Ag2Te [P-3m1, trigonal] | r2SCAN+rVV10 | energy above hull 15 meV/atom | cohesive energy 3.01 eV/atom | density 8.07 g/cm³ | formation energy with spin-orbit coupling -0.062 eV/atom [experiment: Ag2Te (P21/c): cohesive energy 2.82 eV per atom (heats of formation), formation enthalpy -37.3 kJ/mol; Ag2Te (hessite, P21/c): density 8.5 g/cm³]